Computed values

Co3Pd9ScTi3(10-11) (space group P-3m1) by DFT-r2SCAN → specific surface energy 1.89 J/m2
LaScSn (space group I4/mmm) by DFT-r2SCAN → La 5d partial density of states at the Fermi level per eV per La atom 0.48, La 4f partial density of states at the Fermi level per eV per La atom 0.041, Sc 3d partial density of states at the Fermi level per eV per Sc atom 0.89, Sn 5s partial density of states at the Fermi level per eV per Sn atom 0.005, Sn 5p partial density of states at the Fermi level per eV per Sn atom 0.089
La2P4PdRh3 (space group P-4m2) by DFT-r2SCAN → bulk modulus −V(∂P/∂V) 153 GPa
CaTiIr2Ge (space group I-4m2) by PET-OMAD-S (machine-learned potential) (remark: without LO-TO splitting) → top zone-centre optical mode 286 cm^-1
AsBi2Lu4P (space group P2/m) by DFT-PBEsol → lowest optical phonon frequency at Γ (imaginary shown as negative) 54.53 cm^-1
BeSe2Zn (space group Pmn21), calculated at 300 K by DFT-r2SCAN → phonon frequency at 50% of cumulative κ_lat (grain size 100 nm) 72 cm^-1, phonon frequency at 90% of cumulative κ_lat (grain size 100 nm) 162 cm^-1
rock salt rubidium iodide (space group Fm-3m) by r2SCAN+rVV10 shifted to the HSE06 gap → n(0) 1.70, high-frequency relative permittivity 2.88, real refractive index (589 nm) 1.73, Abbe no. 27, direct optical absorption onset E_onset at 1 μm⁻¹ 4.94 eV, theoretical absorption edge offset above E_g 0.01 eV [experiment: refractive index 1.6474 (at 589.3 nm), electronic permittivity 2.63 (NaCl structure, square of refractive index)]
AlBaPdSi2 (space group I4mm) by DFT-PBEsol → lowest optical phonon frequency at Γ (imaginary shown as negative) 87.06 cm^-1
Ag3Br2CrF6 (space group P-1) by r2SCAN+U → Ag 4d orbital occupancy per atom 9.7, occupied Ag 4d band centre relative to E_F -2.37 eV, Cr 3d orbital occupancy per atom 3.7, occupied Cr 3d band centre relative to E_F -3.68 eV, Br 4p orbital occupancy per atom 5.3, occupied Br 4p band centre relative to E_F -2.53 eV
BeSb2Sn (space group I-42d), holes by r2SCAN + spin-orbit coupling (remark: The undoped crystal's own electrons and holes change the coefficient by 10 μV/K or more up to 10¹⁹ per cm³ at 300 K, up to 10¹⁹ at 600 K and up to 10²⁰ at 900 K, and the second set's often at heavier doping and lower temperature too. Those values hang on the gap, and on giving electrons and holes the same relaxation time. r2SCAN usually makes a gap too narrow. HSE06 gives these bands a gap of 0.37 eV) → S (600 K, doping 1e+18 cm⁻³) 16 μV/K, S (600 K, doping 1e+19 cm⁻³) 101 μV/K, S (600 K, doping 1e+20 cm⁻³) 123 μV/K
Ni2Pd9Se (space group P4/mmm) by PBEsol+DMFT → largest long-lived d-shell local moment in the paramagnetic state 0.744 μ_B, largest equal-time local magnetic moment of any d shell 1.042 μ_B
BaSiF6 (space group R-3m) by DFT (LDA) → lowest optical phonon frequency at Γ (imaginary shown as negative) -36.19 cm^-1
demartinite (potassium hexafluorosilicate) by DFT-r2SCAN → band gap pressure coefficient 199 meV/GPa, theoretical volumetric deformation potential of the energy gap -6.03 eV, theoretical volume deformation potential of the minimum direct band gap -6.03 eV, bulk modulus −V(∂P/∂V) 30.3 GPa
GaIrS (space group Pmn21), neutral vacancy on the S sublattice (VS), 24 atoms/cell by DD-PBE0 → theoretical largest energy gap near the Fermi level 0.444 eV, theoretical energy of the lowest unoccupied state relative to the highest occupied state 0.444 eV
ZnCO3 (zinc carbonate) (space group P3121) by DFT-r2SCAN → ΔH_f -1.53 eV/atom [experiment: ZnCO3 (R-3c): formation enthalpy -810.7 kJ/mol (298 K)]
BaMnO4 (barium manganate) (space group P212121) by r2SCAN+U → electron DOS mass m_de 9.1 m_e, N_c at room temperature 6.9e+20 cm^-3, energy distance to the next-lowest conduction band with the same spin orientation 0.00 eV, separation between the spin-up and spin-down conduction band minima 0.98 eV, hole effective mass m_p* 9.1 m_e, hole density-of-states effective mass 11 m_e
FeO3Zn (space group P-1) by r2SCAN+U → theoretical volume deformation potential of the minimum direct band gap 1.24 eV, d ln M/d ln V 0.26, bulk modulus −V(∂P/∂V) 164 GPa
MgNb2Si (space group P42/n) by DFT-r2SCAN → V/N 17.5 Å3/atom
Rb2CrO4 (rubidium chromate) (space group Pnma), (001)-oriented surface, Rb-terminated, with 2 O beneath by DFT-r2SCAN → specific surface energy 0.24 J/m2
AsNiPa (space group P-6m2) by DFT-r2SCAN → mean Bader atomic volume of protactinium 20.7 Å3, mean Bader atomic volume of nickel 14.4 Å3, mean Bader atomic volume of arsenic 18.9 Å3
BaPt2Si2(31-3) (space group C2/c), BaPt2Si-terminated, with 2 Si beneath by DFT-r2SCAN → workfunction 3.69 eV
alpha-zinc chloride by r2SCAN+rVV10 → electric field gradient (EFG) V_zz at zinc nuclei -0.194 ×10²¹ V/m², (V_xx − V_yy)/V_zz at the Zn site 0.00, magnitude of C_Q(Zn) 0.572 MHz, highest Zn NQR frequency 0.172 MHz, electric field gradient (EFG) V_zz at chlorine nuclei -12.2 ×10²¹ V/m², (V_xx − V_yy)/V_zz at the Cl site 0.80
In2Pt5S6 (space group P21/c) by DFT-r2SCAN → r2SCAN E_g w/o SOC 0.30 eV
CePtZn (space group Pnma) by DFT-r2SCAN → net magnetic moment μ 0.34 μB/atom